Computed values

euclase (BeAlSiO4(OH)) was studied in vdW-DF-cx, where its a equals 4.650 Å, its lattice parameter b equals 14.366 Å, its c lattice constant equals 4.804 Å and its unit-cell angle β equals 100.20 degrees. When it is measured, c = 4.633 Å (euclase, monoclinic, single crystal, 300 K, P21/a setting, single-crystal XRD, on the paper's own axes).

Within SCAN, PbCrO4 in P21/c is found to have an a of 6.793 Å, a lattice parameter b of 7.415 Å, a c lattice constant of 8.737 Å and a unit-cell angle β of 127.37 degrees. In the lab, it shows b = 7.434 Å (290 K, time-of-flight neutron powder diffraction, on the paper's own axes).

Within r2SCAN, Cr_Co in rhombohedral CoPtF6 in #148 (1 in 4) is found to have an a of 4.978 Å, a c lattice constant of 13.69 Å, a mean distance between the dopant and its 6 nearest neighbours of 1.911 Å and a relative change in mean atomic volume of -0.129 %.

chalcopyrite silver gallium telluride was studied in HSE06, where its a equals 6.380 Å and its c lattice constant equals 12.142 Å. Experimentally, AgGaTe2 (I-42d) has a = 6.3 Å (chalcopyrite, 300 K).